DFT results

HSE06 predicts that K3TlCe2S6 (C2/m) has a computed band gap of 1.2 eV.
HSE12 predicts that MoSi2-type Au2Al (I4/mmm) (-1% biaxial strain in the (001) plane) has a computed band gap of 0.0 eV. In experiments on unstrained Au2Al (phase not stated), the band gap is 0 eV (metallic, no gap).
r²SCAN+rVV10+SOC gives Y4CN(110) surface (Imma) (film 10.0 angstroms in thickness) a computed band gap of 0.0 eV.
HSE06 predicts that CsKNbF6 (P-31c) has a computed band gap of 2.4 eV.
GLLB-SC gives BiSbO3 (Pna21) (ε = +3% along [100], all other strain components zero) a computed band gap of 4.2 eV.
r2SCAN predicts that BaSr6Mg2 (P4/mmm) has a computed band gap of 0.0 eV.
HSE06 gives Cs2SbBr6Cl (Fm-3m) a computed band gap of 0.8 eV.
PBE gives α-sodium metavanadate a computed band gap of 3.2 eV. Measurements on it find a band gap of 3.1 eV (powder, 295 K, diffuse reflectance).
HSE06 predicts that double perovskite LiLa2RuO6 (uniaxial strain ∥ [100]: -1%) has a computed band gap of 2.3 eV.
sX-LDA predicts that SrNbNO2 (Ima2) has a computed band gap of 1.1 eV. Experiment gives SrNbNO2 (perovskite, I4/mcm) a band gap of 1.8 eV (powder, UV-vis diffuse reflectance spectroscopy).
r²SCAN+D3(BJ)-ATM gives K3Ta2BiO9 (P-3m1) a computed band gap of 2.0 eV.
HSE06+D3(BJ) gives Au2BrI (P42cm) a computed band gap of 2.3 eV.
HSE06 predicts that CsNa2BiCl6 (R3) has a computed band gap of 5.0 eV.
r²SCANh predicts that CuTa3O8 (P-62m) has a computed band gap of 2.0 eV.
HSE06 gives Mg2SnGeS6 (R3) a computed band gap of 2.1 eV.
TASK gives Cd4Te3Se (P-43m) a computed band gap of 1.8 eV.